DFT results

We ran r²SCAN+rVV10 on Cs2NpO4 in I4/mmm (remark: without scattering by spins) and found that its κ$_L$ along a at 300 K (BTE, r2SCAN) is 6.14 W/(m K), its BTE-calculated b-direction phonon thermal conductivity κ$_{ph}$ at 300 K in r2SCAN is 6.14 W/(m K), its lattice thermal conductivity along the c axis at 300 K (BTE, r2SCAN) is 1.51 W/(m K), its isotopically pure average lattice thermal conductivity at 300 K (r2SCAN, BTE) is 4.61 W/(m K) and its largest principal value of the r2SCAN BTE lattice thermal conductivity tensor at 300 K is 6.14 W/(m K).

We ran r2SCAN meta-GGA on GdMgRuB6 in Pmma (remark: without scattering by electrons or spins; metallic, and in good metals electrons carry most of the heat; the lattice part leaves out scattering by electrons, so may be too high) and found that its κ$_L$ along a at 300 K (BTE, r2SCAN) is 25.39 W/(m K), its BTE-calculated b-direction phonon thermal conductivity κ$_{ph}$ at 300 K in r2SCAN is 31.91 W/(m K), its lattice thermal conductivity along the c axis at 300 K (BTE, r2SCAN) is 17.78 W/(m K), its isotopically pure average lattice thermal conductivity at 300 K (r2SCAN, BTE) is 28.74 W/(m K) and its largest principal value of the r2SCAN BTE lattice thermal conductivity tensor at 300 K is 31.91 W/(m K).

When Sn$_6$Cu$_6$Pb$_3$Sr$_3$Ba$_6$Sb$_2$S$_{32}$ in R3 is calculated with r2SCAN meta-GGA, the κ$_L$ along a at 300 K (BTE, r2SCAN) is 0.36 W/(m K), the BTE-calculated b-direction phonon thermal conductivity κ$_{ph}$ at 300 K in r2SCAN is 0.36 W/(m K), the lattice thermal conductivity along the c axis at 300 K (BTE, r2SCAN) is 0.38 W/(m K), the mean free path above which phonons carry half of the heat at 300 K (Boltzmann transport, r²SCAN) is 17.8 nm, the isotopically pure average lattice thermal conductivity at 300 K (r2SCAN, BTE) is 0.37 W/(m K) and the r2SCAN BTE 4ph share of heat-carrying phonon scattering at T = 300 K is 15.8 %.

When CuZn2InSe4 in I-42m is calculated with r2SCAN meta-GGA, the κ$_L$ along a at 300 K (BTE, r2SCAN) is 8.23 W/(m K), the BTE-calculated b-direction phonon thermal conductivity κ$_{ph}$ at 300 K in r2SCAN is 8.23 W/(m K), the lattice thermal conductivity along the c axis at 300 K (BTE, r2SCAN) is 8.27 W/(m K), the mean free path above which phonons carry half of the heat at 300 K (Boltzmann transport, r²SCAN) is 120.8 nm, the isotopically pure average lattice thermal conductivity at 300 K (r2SCAN, BTE) is 8.35 W/(m K) and the r2SCAN BTE 4ph share of heat-carrying phonon scattering at T = 300 K is 14.6 %.

When MoCaN$_3$ in C2/m is calculated with r2SCAN meta-GGA, the κ$_L$ along a at 300 K (BTE, r2SCAN) is 5.15 W/(m K), the BTE-calculated b-direction phonon thermal conductivity κ$_{ph}$ at 300 K in r2SCAN is 9.71 W/(m K), the lattice thermal conductivity along the c axis at 300 K (BTE, r2SCAN) is 7.18 W/(m K), the mean free path above which phonons carry half of the heat at 300 K (Boltzmann transport, r²SCAN) is 26.0 nm, the isotopically pure average lattice thermal conductivity at 300 K (r2SCAN, BTE) is 7.37 W/(m K) and the r2SCAN BTE 4ph share of heat-carrying phonon scattering at T = 300 K is 9.4 %.

We ran r²SCAN+rVV10 on Cd$_2$HgTe$_3$ in Cmc2$_1$ and found that its κ$_L$ along a at 300 K (BTE, r2SCAN) is 0.79 W/(m K), its BTE-calculated b-direction phonon thermal conductivity κ$_{ph}$ at 300 K in r2SCAN is 0.79 W/(m K), its lattice thermal conductivity along the c axis at 300 K (BTE, r2SCAN) is 0.98 W/(m K), its mean free path above which phonons carry half of the heat at 300 K (Boltzmann transport, r²SCAN) is 36.4 nm, its isotopically pure average lattice thermal conductivity at 300 K (r2SCAN, BTE) is 0.86 W/(m K) and its r2SCAN BTE 4ph share of heat-carrying phonon scattering at T = 300 K is 36.1 %.

When Zn$_2$HgMgSe$_4$ in I$\bar{4}$2m is calculated with r²SCAN+rVV10, the κ$_L$ along a at 300 K (BTE, r2SCAN) is 2.67 W/(m K), the BTE-calculated b-direction phonon thermal conductivity κ$_{ph}$ at 300 K in r2SCAN is 2.67 W/(m K), the lattice thermal conductivity along the c axis at 300 K (BTE, r2SCAN) is 2.05 W/(m K), the mean free path above which phonons carry half of the heat at 300 K (Boltzmann transport, r²SCAN) is 20.7 nm, the isotopically pure average lattice thermal conductivity at 300 K (r2SCAN, BTE) is 2.51 W/(m K) and the r2SCAN BTE 4ph share of heat-carrying phonon scattering at T = 300 K is 24.1 %.

We ran r2SCAN meta-GGA on orthorhombic lanthanum gallium oxide and found that its κ$_L$ along a at 300 K (BTE, r2SCAN) is 4.97 W/(m K), its BTE-calculated b-direction phonon thermal conductivity κ$_{ph}$ at 300 K in r2SCAN is 3.94 W/(m K), its lattice thermal conductivity along the c axis at 300 K (BTE, r2SCAN) is 5.42 W/(m K), its mean free path above which phonons carry half of the heat at 300 K (Boltzmann transport, r²SCAN) is 27.5 nm, its isotopically pure average lattice thermal conductivity at 300 K (r2SCAN, BTE) is 4.79 W/(m K) and its r2SCAN BTE 4ph share of heat-carrying phonon scattering at T = 300 K is 8.3 %.

When Ba$_3$GeO in Pnma is calculated with r²SCAN+rVV10, the κ$_L$ along a at 300 K (BTE, r2SCAN) is 1.15 W/(m K), the BTE-calculated b-direction phonon thermal conductivity κ$_{ph}$ at 300 K in r2SCAN is 1.20 W/(m K), the lattice thermal conductivity along the c axis at 300 K (BTE, r2SCAN) is 1.25 W/(m K), the mean free path above which phonons carry half of the heat at 300 K (Boltzmann transport, r²SCAN) is 9.9 nm, the isotopically pure average lattice thermal conductivity at 300 K (r2SCAN, BTE) is 1.21 W/(m K) and the r2SCAN BTE 4ph share of heat-carrying phonon scattering at T = 300 K is 10.9 %. Experiment gives it a thermal conductivity of 0.77 W/(m K) (polycrystal, 80.4% dense, 300 K, less the electrons' part, laser flash).

When alpha-trimagnesium diantimonide is calculated with r²SCAN+rVV10, the κ$_L$ along a at 300 K (BTE, r2SCAN) is 1.54 W/(m K), the BTE-calculated b-direction phonon thermal conductivity κ$_{ph}$ at 300 K in r2SCAN is 1.54 W/(m K), the lattice thermal conductivity along the c axis at 300 K (BTE, r2SCAN) is 1.57 W/(m K), the mean free path above which phonons carry half of the heat at 300 K (Boltzmann transport, r²SCAN) is 7.5 nm, the isotopically pure average lattice thermal conductivity at 300 K (r2SCAN, BTE) is 1.57 W/(m K) and the r2SCAN BTE 4ph share of heat-carrying phonon scattering at T = 300 K is 13.9 %. In experiments on it, the thermal conductivity is 1.55 W/(m K) (single crystal, in the basal plane, steady state below 300 K) and the thermal conductivity is 1.4 W/(m K) (300 K).

We ran r²SCAN+rVV10 on MgBeSn2P4 in I-4 and found that its κ$_L$ along a at 300 K (BTE, r2SCAN) is 20.58 W/(m K), its BTE-calculated b-direction phonon thermal conductivity κ$_{ph}$ at 300 K in r2SCAN is 20.58 W/(m K), its lattice thermal conductivity along the c axis at 300 K (BTE, r2SCAN) is 19.61 W/(m K), its mean free path above which phonons carry half of the heat at 300 K (Boltzmann transport, r²SCAN) is 271.4 nm, its isotopically pure average lattice thermal conductivity at 300 K (r2SCAN, BTE) is 21.96 W/(m K) and its r2SCAN BTE 4ph share of heat-carrying phonon scattering at T = 300 K is 6.5 %.

We ran r²SCAN+rVV10 on Sn$_2$Rb$_2$O$_3$ in Pnma and found that its κ$_L$ along a at 300 K (BTE, r2SCAN) is 0.41 W/(m K), its BTE-calculated b-direction phonon thermal conductivity κ$_{ph}$ at 300 K in r2SCAN is 1.96 W/(m K), its lattice thermal conductivity along the c axis at 300 K (BTE, r2SCAN) is 1.04 W/(m K), its mean free path above which phonons carry half of the heat at 300 K (Boltzmann transport, r²SCAN) is 15.8 nm, its isotopically pure average lattice thermal conductivity at 300 K (r2SCAN, BTE) is 1.14 W/(m K) and its r2SCAN BTE 4ph share of heat-carrying phonon scattering at T = 300 K is 10.5 %.